Calculated properties

Ca₂SbBr in R3̄m
functional: WC
calculated smallest valence-to-conduction band gap at the same k-point: 0.916 eV

TiSe2 in Pbca
functional: HSE06
calculated smallest valence-to-conduction band gap at the same k-point: 0.658 eV
lab value: TiSe2 (P-3c1): band gap = 0.11 eV (film, 2 layers, 10 K, ARPES)

C4H4Cl2 in P-1, at 1.5 GPa
functional: GW (G0W0 from HSE06)
calculated smallest valence-to-conduction band gap at the same k-point: 5.362 eV

Al₆N₅P in P31m, -1.2% biaxial strain in the (0001) plane
functional: PBEsol
calculated smallest valence-to-conduction band gap at the same k-point: 3.180 eV